Simulation summary

Calculations on BiGaBa4 (space group C2/c, monoclinic) with DFT-r2SCAN yield a volume of 47 Å^3/atom.
With DFT-r2SCAN, we obtain for Np3YRb4O12 (space group Im-3m, cubic) a volume of 16 Å^3/atom.
Calculations on TiCuLaSrO6 (space group P2/c, monoclinic) with DFT-r2SCAN yield a volume of 12 Å^3/atom.
Calculations on Ir5RuV4 (space group P4/mmm, tetragonal) with DFT-r2SCAN yield a volume of 14 Å^3/atom.
Calculations on Sn17Ta12Hf7 (space group Fmmm, orthorhombic) (treated as non-magnetic) with DFT-r2SCAN yield a volume of 21 Å^3/atom.
With DFT (LDA), we obtain for CoAs2 (space group P21/c, monoclinic) a volume of 15 Å^3/atom. Experiment gives it a volume of 15.42 Å³/atom (diffraction).
Calculations on Ga5CuSe8 (space group P-42m, tetragonal) with DFT-r2SCAN yield a volume of 24 Å^3/atom.
With optPBE-vdW, we obtain for CuAu-I Ga0.5Al0.5As (-2.25% biaxial strain parallel to (100)) a volume of 23 Å^3/atom.